First-principles data

At the r2SCAN level, Er2(SeO3)3 (erbium selenite) (P-1, triclinic) shows a DOS effective mass md* of the conduction band of 2.0 mₑ, an effective density of states for electrons at T = 300 K of 7.3e+19 cm⁻³, a splitting between the lowest and second-lowest conduction bands of 0.20 eV, an effective mass (holes) of 3.6 mₑ, a density of states effective mass of holes of 4.9 mₑ and a VB effective density of states at 300 K of 2.7e+20 cm⁻³.
At the r2SCAN level, YbCuSi (P63/mmc, hexagonal) shows a compression modulus of 81 GPa.
According to HISS, Y2ScAg(110) (P4/mmm, tetragonal) (9.9-Å-thick slab) has a near-Fermi-level density of states (DOS, window half-width ≈ 0.2 eV) of 0.864 states/eV per atom.
According to r2SCAN, NaZn2GaO4 (I-42m, tetragonal) ((110) biaxial strain, ε∥ = +2%, ε⊥ = 0) has a lowest q = 0 optical phonon frequency ν_opt (minus sign if imaginary) of 141.2 cm^-1, a one-third of the trace of the high-frequency dielectric tensor of 3.637 and a directionally averaged long-wavelength refractive index of 1.907.
According to r2SCAN, HfZr2AgN (P4/mmm, tetragonal) has an average volume per atom of 17.6 Å³ per atom.
At the r²SCAN with spin–orbit coupling level, p-type carriers in SrBiBS4 (C2/m, monoclinic) shows a thermoelectric power at 900 K and a carrier density of 1e+18 cm⁻³ of 654 uV/K, a thermoelectric power at 900 K and a carrier density of 1e+19 cm⁻³ of 457 uV/K, a thermoelectric power at 900 K and a carrier density of 1e+20 cm⁻³ of 263 uV/K and a thermoelectric power at 900 K and a carrier density of 1e+21 cm⁻³ of 98 uV/K.
According to r2SCAN, Sc2MgZr5 (Amm2, orthorhombic) has a ⟨q_Bader⟩(Sc) of 1.12 e, a ⟨q_Bader⟩(Mg) of 1.31 e and a ⟨q_Bader⟩(Zr) of -0.71 e.
At the HSE06 level, cubic cesium manganese fluoride (Pm-3m, cubic) shows a max. abs. magnetic moment per Mn atom (within atomic spheres) of 4.32 μB. Measurements on CsMnF3 (Pm-3m) find an ordered moment of 4.77 μB (for Mn, 10 K, neutron powder diffraction).
At the r²SCAN shifted to the HSE06 gap level, kesterite-type copper zinc germanium sulfide shows a long-wavelength refractive index of 2.68, an ε_inf of 7.19, an index of refraction at 589 nm of 3.08, a long-wavelength Δn of 0.015, a Δn(589 nm) of 0.064 and a direct optical absorption onset E_onset at 1 μm⁻¹ of 1.99 eV. In experiments on Cu2ZnGeS4 (I-4), the refractive index is 2.65 (at 886 nm, variable-angle spectroscopic ellipsometry). In experiments on Cu2ZnGeS4 (phase not stated), the electronic permittivity is 6.3 (Sellmeier extrapolation to infinite wavelength, spectroscopic ellipsometry).
At the r²SCAN+rVV10 level, C6H4CdNO5P (P21/c, monoclinic) shows an average volume per atom of 10.8 Å³ per atom. Measurements on it find a volume of 10.92 Å³/atom (293 K, diffraction).
At the r2SCAN level, HfSiGe2O8 (C2/m, monoclinic) shows an E_f of -2.48 eV per atom.
At the HSE06 level, p-type carriers in Ruddlesden–Popper Nd2Ti2O5S2 shows a thermoelectric power at 900 K and a carrier density of 1e+18 cm⁻³ of 688 uV/K, a thermoelectric power at 900 K and a carrier density of 1e+19 cm⁻³ of 490 uV/K, a thermoelectric power at 900 K and a carrier density of 1e+20 cm⁻³ of 295 uV/K and a thermoelectric power at 900 K and a carrier density of 1e+21 cm⁻³ of 135 uV/K.
At the r²SCAN with HSE06's shift level, Ge40S29Te31 glass (remark: a learned potential made the glass) shows an index of refraction at 1550 nm of 3.562.
At the PBEsol level, CsGeSbI6 (P-31c, trigonal) shows an average volume per atom of 48.4 Å³ per atom.
According to r²SCAN+U, Li2YbVF8 (I-4, tetragonal) has a DOS effective mass md* of the conduction band of 32 mₑ, an effective density of states for electrons at T = 300 K of 4.5e+21 cm⁻³, an E(next same-spin CB) − E(lowest CB) of 2.43 eV, a separation between Ec↑ and Ec↓ of 3.48 eV, an effective mass (holes) of 21 mₑ and a density of states effective mass of holes of 9.9 mₑ.
According to r²SCAN+rVV10, AuGeTe (Pmn21, orthorhombic) has a theoretical band-gap energy of 0.00 eV.
At the r²SCAN with HSE06 band edges level, Zn on N's site in Ca2ZnN2 (I4/mmm) (in the growth that favours it most) (remark: further charges may be stable) shows an E_form at the VBM (q = +1) of 1.75 eV, an E_form at the VBM (q = 0) of 2.94 eV and an E_form at the VBM (q = -1) of 4.66 eV.
According to PBEsol, Ba4BiAsO8 (Cmmm, orthorhombic) (+1.5% [100] uniaxial strain, lateral dimensions fixed) has a lowest q = 0 optical phonon frequency ν_opt (minus sign if imaginary) of -61.50 cm^-1.
According to r2SCAN, V2CoGa (Immm, orthorhombic) has an average volume per atom of 12.8 Å³ per atom.
According to r2SCAN, Y2MnPd3Si4 (P-4m2) has an Y-4d N(EF) per eV per Y atom of 0.52, a Mn-3d N(EF) per eV per Mn atom of 0.57, a Pd-4d N(EF) per eV per Pd atom of 0.29 and a Si-3p N(EF) per eV per Si atom of 0.28.
At the PBEsol+SOC level, CaLaSe2 (P4/mmm) shows a theoretical band-gap energy of 0.00 eV.
At the r2SCAN level, Au7Zn2Ga2 (C2/m, monoclinic) shows an average interband ε₂ between 800 and 2500 nm of 54.
At the r²SCAN+rVV10 level, Fm-3m Al(110) on Pm-3m CoAl(110) shows a W_sep of 3.69 J/m2, a shortest interfacial contact distance of 2.41 Å and a contact potential difference (CPD) of -0.814 eV.
At the r²SCAN with HSE06 band edges level, Mg replacing Sc in monoclinic scandia (Wyckoff 4i, at 0.47 0 0.18 in direct coordinates) shows a number of unpaired electrons (q = +1) of 0.00, a number of unpaired electrons (q = 0) of 1 and a number of unpaired electrons (q = -1) of 0.00.
According to r2SCAN, Fe substituting for Co in Cu2CoSiO5 (C2/m) (1 in 4) has an a-axis lattice constant of 9.399 Å, a b of 6.251 Å, a unit-cell parameter c of 7.969 Å, an average distance from the dopant site to its 6 nearest neighbors of 2.096 Å and a change in average atomic volume of 0.446 %.
At the r²SCAN+rVV10 level, C11H14N2O2 (C2/c, monoclinic) shows a G-modulus of 8.6 GPa, a Young's modulus E of 21.8 GPa, a Poisson's ratio of 0.27, a calculated density of 1.39 g/cm3, a hydrostatic bulk modulus of 15.5 GPa and a Ranganathan–Ostoja-Starzewski anisotropy index of 0.42.
According to r²SCAN+U, LaMnGaO5 (Pbam, orthorhombic) has a VB1–VB2 splitting in the spin channel of the VBM of 0.00 eV.
At the r2SCAN level, La3IrIn3Si2 (P-62m) shows a color coordinate L* of 76, an a* value of 3, a color parameter b* of -3 and a CIELAB chroma C* of 4.
According to r²SCAN+rVV10 shifted to the HSE06 gap, WO2Cl2 (tungsten(VI) dichloride dioxide) (Pmc21, orthorhombic) has a direct optical absorption onset E_onset at 1 μm⁻¹ of 3.52 eV, a theoretical excess of the optical onset over the energy gap of 0.31 eV, a direct optical absorption onset E_onset at 10 μm⁻¹ of 3.58 eV, an α at 589 nm (direct transitions only) of 0.00 per μm and an ideal solar cell efficiency η (thickness L = 0.5 μm, direct absorption) of 1.4 %.
At the HSE06 level, YMn2SiP (I4mm, tetragonal) (remark: doubtful) shows a lowest q = 0 optical phonon frequency ν_opt (minus sign if imaginary) of 156.6 cm^-1.
According to r2SCAN, Sc8MnAl2 (Immm) has a DOS at the Fermi level of 0.77 per eV per atom.
At the HSE06 level, HfNb3WC5 (R3m) shows a near-Fermi-level density of states (DOS, window half-width ≈ 0.4 eV) of 0.254 states/eV per atom.